First-principles data

| Compound | Space group | Method | Cell volume per atom [A^3/atom] | lab value |
|---|---|---|---|---|
| CuGeAsTe | Pca2<sub>1</sub> | HSE | 24.5 | - |
| CaNi<sub>4</sub>Ga<sub>8</sub> | I4/mmm | r²SCAN | 14.2 | - |
| PaZrTc<sub>2</sub> | Fm-3m | r²SCAN | 18.9 | - |
| vanadium nitride (VN) | P6<sub>3</sub>/mmc | r²SCAN | 8.4 | VN (Fm-3m): volume = 8.79 Å³/atom (diffraction) |
| K2MgH4 | I4/mmm | optB88-vdW | 15.5 | volume = 15.82 Å³/atom (diffraction) |
| VCo | Pm-3m | HSE | 12.3 | - |
| Sc<sub>2</sub>HfSiO<sub>4</sub>(AsO<sub>4</sub>)<sub>2</sub> | Imma | r²SCAN | 11.3 | - |
| C<sub>6</sub>H<sub>4</sub>CdN<sub>4</sub>S<sub>2</sub> | P2<sub>1</sub>/m | r2SCAN+rVV10 | 13.5 | volume = 14.26 Å³/atom (293 K, diffraction) |
| HfPdNiAl | F-43m | SCAN | 14.9 | - |
| monoclinic MnSO<sub>3</sub>·3H<sub>2</sub>O | - | r2SCAN+U+rVV10 | 8.9 | MnH6SO6 (P212121): volume = 9.38 Å³/atom (295 K, diffraction) |
| K<sub>3</sub>NaVCl<sub>6</sub> | R-3c | r2SCAN+U+rVV10 | 25.4 | - |
| K<sub>4</sub>Ge(P<sub>2</sub>S<sub>6</sub>)<sub>2</sub> | C2/c | HSE | 28.4 | volume = 25.91 Å³/atom (293 K, diffraction) |